chalcopyrite CdSnP2 [I-42d] was studied in DFT (r2SCAN) (remark: without LO-TO splitting), where its maximum zone-center phonon frequency (no LO-TO splitting) equals 345 cm⁻¹. Ba2P7Br [No. 11] was studied in r²SCAN+rVV10 (remark: without LO-TO splitting), where its maximum zone-center phonon frequency (no LO-TO splitting) equals 480 cm⁻¹. Within MACE-MPA-0 (machine-learned potential), Au2ZnO4 [No. 88] (remark: without LO-TO splitting) is found to have a maximum zone-center phonon frequency (no LO-TO splitting) of 570 cm⁻¹. AgAl3As2Te2 [No. 115] was studied in r²SCAN+rVV10 (remark: without LO-TO splitting), where its maximum zone-center phonon frequency (no LO-TO splitting) equals 380 cm⁻¹. Within DFT (r2SCAN), ScY3Ga2N6 [No. 156] (remark: without LO-TO splitting) is found to have a maximum zone-center phonon frequency (no LO-TO splitting) of 690 cm⁻¹. Within MACE-MPA-0 (machine-learned potential), Ag2HgGeTe4 [No. 82] (remark: without LO-TO splitting) is found to have a maximum zone-center phonon frequency (no LO-TO splitting) of 173 cm⁻¹. Within DFT (r2SCAN), wurtzite CdS (-1.5% uniaxial strain along [1-100]) (remark: without LO-TO splitting) is found to have a maximum zone-center phonon frequency (no LO-TO splitting) of 298 cm⁻¹. Experiment gives CdS (F-43m) a highest zone-centre phonon of 246 cm⁻¹ (film, 4.1 nm, 100 K, in situ resonant Raman). Pb3Sn2SeTe4 [No. 166] was studied in DFT (r2SCAN) (remark: without LO-TO splitting), where its maximum zone-center phonon frequency (no LO-TO splitting) equals 136 cm⁻¹. CaSc2SiN4 [No. 63] was studied in DFT (r2SCAN) (remark: has imaginary modes; without LO-TO splitting), where its maximum zone-center phonon frequency (no LO-TO splitting) equals 995 cm⁻¹. In4PN2Sb [No. 6] was studied in DFT (r2SCAN) (remark: without LO-TO splitting), where its maximum zone-center phonon frequency (no LO-TO splitting) equals 496 cm⁻¹. Within rev-vdW-DF2, Pd3Se2 [No. 155] (remark: without LO-TO splitting) is found to have a maximum zone-center phonon frequency (no LO-TO splitting) of 216 cm⁻¹. Within MACE-MPA-0 (machine-learned potential), HfZr2N [No. 5] (+1% uniaxial strain along [100], other dimensions held) (remark: without LO-TO splitting) is found to have a maximum zone-center phonon frequency (no LO-TO splitting) of 465 cm⁻¹. Within r²SCAN+D3(BJ), Bi2Cl2I3Br [No. 1] (remark: without LO-TO splitting) is found to have a maximum zone-center phonon frequency (no LO-TO splitting) of 205 cm⁻¹. HfRhPtZn [No. 119] was studied in PET-OMat-S (machine-learned potential) (remark: without LO-TO splitting), where its maximum zone-center phonon frequency (no LO-TO splitting) equals 181 cm⁻¹. Mn2CoIn [F-43m] was studied in DFT (PBEsol) (remark: not the ground state; without LO-TO splitting), where its maximum zone-center phonon frequency (no LO-TO splitting) equals 256 cm⁻¹. SrMgPtGe2 [No. 119] (+0.75% biaxial strain in the (001) plane) was studied in hybrid DFT (HSE06) (remark: without LO-TO splitting), where its maximum zone-center phonon frequency (no LO-TO splitting) equals 284 cm⁻¹. InHCl [No. 139] was studied in DFT (r2SCAN) (remark: without LO-TO splitting), where its maximum zone-center phonon frequency (no LO-TO splitting) equals 4373 cm⁻¹. Ca2In2S5 [No. 164] (-0.8% biaxial strain in the (0001) plane) was studied in vdW-DF2 (remark: without LO-TO splitting), where its maximum zone-center phonon frequency (no LO-TO splitting) equals 373 cm⁻¹. Within hybrid DFT (HSE06), Nb5Ti [No. 12] (remark: without LO-TO splitting) is found to have a maximum zone-center phonon frequency (no LO-TO splitting) of 208 cm⁻¹. Within PET-OMAD-S (machine-learned potential), Ti4CN3 [Pmmm] (remark: without LO-TO splitting) is found to have a maximum zone-center phonon frequency (no LO-TO splitting) of 686 cm⁻¹. Within vdW-DF3-opt1, TlSe-type In0.5Ga0.5Te [No. 140] (remark: without LO-TO splitting) is found to have a maximum zone-center phonon frequency (no LO-TO splitting) of 217 cm⁻¹. Nb4V2CN5 [No. 156] was studied in PET-OMAD-S (machine-learned potential) (remark: without LO-TO splitting), where its maximum zone-center phonon frequency (no LO-TO splitting) equals 771 cm⁻¹. B2PSb [R3m] (+1.5% uniaxial strain along [0001]) was studied in DFT (r2SCAN) (remark: without LO-TO splitting), where its maximum zone-center phonon frequency (no LO-TO splitting) equals 764 cm⁻¹. Within HSE06+D3, Mg2CdI6 [No. 12] (remark: without LO-TO splitting) is found to have a maximum zone-center phonon frequency (no LO-TO splitting) of 244 cm⁻¹. Al7As2Sb5 [No. 160] (+2% uniaxial strain along [11-20], other dimensions held) was studied in DFT (r2SCAN) (remark: without LO-TO splitting), where its maximum zone-center phonon frequency (no LO-TO splitting) equals 360 cm⁻¹. La3AgO6 [P2/m] was studied in DFT (r2SCAN) (remark: without LO-TO splitting), where its maximum zone-center phonon frequency (no LO-TO splitting) equals 602 cm⁻¹. GaAlNAs [No. 31] was studied in DFT (PBEsol) (remark: without LO-TO splitting), where its maximum zone-center phonon frequency (no LO-TO splitting) equals 641 cm⁻¹. Within DFT (r2SCAN), double perovskite Sr2MgOsO6 (remark: without LO-TO splitting) is found to have a maximum zone-center phonon frequency (no LO-TO splitting) of 818 cm⁻¹. Within DFT (r2SCAN), Hg3SSe2 [No. 156] (at 4 GPa) (remark: without LO-TO splitting) is found to have a maximum zone-center phonon frequency (no LO-TO splitting) of 290 cm⁻¹. Within DFT (r2SCAN), ZrTaNb2Ge2 [No. 99] (remark: without LO-TO splitting) is found to have a maximum zone-center phonon frequency (no LO-TO splitting) of 310 cm⁻¹. Within hybrid DFT (HSE06), ScSnTe [No. 129] (at 4 GPa) (remark: without LO-TO splitting) is found to have a maximum zone-center phonon frequency (no LO-TO splitting) of 219 cm⁻¹. Ag3SbO4 [No. 15] was studied in SevenNet-0 (machine-learned potential) (remark: without LO-TO splitting), where its maximum zone-center phonon frequency (no LO-TO splitting) equals 632 cm⁻¹.